Computed values

formula	symmetry	case	measured	functional	remark	volume [Å³ per atom]
Ba3SrFe2Se9	P3m1	at 6 GPa	-	DFT-PBEsol	not the ground state	23.2
Sc10Si3Sb3	P-62m	-	-	DFT-r2SCAN	-	21.2
K2ZnSb(SH)S3	P-1	-	-	DFT-r2SCAN	-	24.8
RbSr2I5	I4/mcm	-	-	DFT-PBEsol	-	39.2
SnGe2O6	Ima2	-	-	DFT-PBEsol	-	14.6
YAlGe	P21/m	-	YAlGe (Cmcm): volume = 20.31 Å³/atom (diffraction)	DFT-HSE06	-	20.3
beta-selenium tetrachloride	-	-	volume = 27.18 Å³/atom (diffraction)	MS2	-	30.7
Sr2CuInO3S	P4/nmm	biaxially strained by +1.6% in the (001) plane	-	LDA+U	-	15.7
Ti2TaGe6	C222	-	-	DFT-r2SCAN	-	15.8
W4Ir2PtAg	Pmm2	biaxially strained by +1% in the (001) plane	-	DFT-r2SCAN	-	15.5
cubic vanadium nitride	-	-	volume = 8.79 Å³/atom (diffraction)	GFN1-xTB (tight binding)	-	8.3
boron phosphide	R-3m	-	BP (F-43m): volume = 11.68 Å³/atom (diffraction)	DFT-r2SCAN	-	11.7
SnTaSe4	C2/m	-	-	r2SCAN+rVV10	-	25.2
Mg2Cu2Al3	C2/m	-	-	DFT-r2SCAN	-	16.2
Y2VIrRh2	C2/m	-	-	DFT-r2SCAN	-	17.7
Rb2CuClF3	Aea2	-	-	r2SCAN+U	-	20.6